Calculated properties

[LDA] Ni3S2 in R32: density of states within about 0.2 eV of the Fermi level = 0.379 states/eV per atom
[G0W0@r²SCAN] CaMg2Sb2 in P-3m1: least direct gap by G0W0 from r2SCAN = 2.51 eV, excess of the least direct gap over the band gap by G0W0 from r2SCAN = 0.64 eV
[PBE] YCuZnP2 in P3m1: volume = 17.9 Å³/atom
[PBE] ordered MoGe0.5Si1.5 in P4mm: volume = 14.0 Å³/atom
[r²SCAN+rVV10] CsCl-type RbBr: bulk modulus = 20 GPa; vs experiment: bulk modulus 14.8 GPa (CsCl structure, high-pressure phase, equation-of-state fit extrapolated to zero pressure, high-pressure X-ray diffraction)
[r2SCAN] CaHgSn6 in Fm-3m: density = 7.36 g/cm³, energy above competing phases = 185 meV/atom, cohesive energy = 2.80 eV/atom, states at Fermi level = 0.46 per eV per atom
[r²SCANh] MnO2 in I4/m: band gap by r2SCANh = 2.60 eV; vs experiment: band gap 1.3 eV (α)
[PBE] ordered Ga0.5Al0.5P in P-4m2, +2.4% biaxial strain in the (110) plane: mean electron effective mass = 0.34 m_e
[r²SCAN+D4] ScOBr in Pmmn: hole mass in the lightest direction = 0.71 mₑ, holes' distance to the next band at their edge = 0.09 eV, mean hole mass within the layers = 1.15 mₑ
[r2SCAN] rock-salt MgSe in Fm-3m: lattice constant a = 5.464 Å, density = 4.205 g/cm³, mean distance to the nearest neighbour = 2.732 Å, mean distance from Mg to its 6 nearest neighbours = 2.732 Å; vs experiment: a = 5.451 Å (NaCl type), density 4.2 g/cm³ (rock salt)
[r²SCAN+rVV10] Li2NiMn3O8 in R-3m: density = 4.53 g/cm³, energy above competing phases = 17 meV/atom, cohesive energy = 5.03 eV/atom
[r2SCAN] EuOs4B4 in P4_2/n: largest atomic moment = 6.55 μB, magnetisation = 0.59 T, size of the spin polarisation at Fermi level = 1 %, lead of parallel spins over the best other order = 5 meV per magnetic atom
[PBE] CrBO3 in C2/c: density = 4.51 g/cm³, energy above competing phases = 48 meV/atom, cohesive energy = 6.07 eV/atom
[r²SCAN+D4 with independent particles and HSE06's gap] rhombohedral Sb2Te3, gap: HSE06, wavelength: 589, thickness: 500: electronic permittivity by independent particles = 36.30; vs experiment: electronic permittivity 51 (in the basal plane)
[PET-OMat-S+D3(BJ) (machine-learned potential)] Ga2AlP2Sb in Cm: lowest optical phonon at the zone centre (negative if imaginary) = 69.82 cm⁻¹
[r2SCAN] LaCoPH in P4/nmm: density = 6.26 g/cm³, energy above competing phases = -17 meV/atom, cohesive energy = 4.59 eV/atom, states at Fermi level = 0.41 per eV per atom
[r2SCAN] Bi3ScO3F6 in R-3: static dielectric constant = 21.1
[r2SCAN] ZrNiPt2 in Cmcm: formation energy = -0.94 eV/atom
[PET-OMat-S (machine-learned potential)] TiTaN2 in P-6m2: elastic constant C44 = 99.76 GPa, Poisson's ratio (Hill average) = 0.287, longitudinal speed of sound in a polycrystal = 6.886 km/s, transverse speed of sound in a polycrystal = 3.761 km/s, elastic Debye temperature = 576.3 K
[r²SCAN+U] Pb3VO5 in Cmcm: density = 8.09 g/cm³, energy above competing phases = -15 meV/atom
[PBE] NaCr3Se3S2 in P2_1/m: density = 4.45 g/cm³, cohesive energy = 3.79 eV/atom
[r2SCAN] Rb2TlI3 in P-3m1: density = 4.33 g/cm³, energy above competing phases = 4 meV/atom, cohesive energy = 2.62 eV/atom
[r²SCAN+rVV10] NaBe4O2NF2 in R-3m: computed least direct gap = 5.67 eV
[r2SCAN] LuBi2S4Cl in C2/m: computed band gap = 2.08 eV